First-principles data

DFT-HSE06 gives cubic lead hafnate a volume per atom of 14.1 Å³ per atom. In the lab, PbHfO3 (Pbam) shows a volume of 14.10 Å³/atom (100 K, diffraction).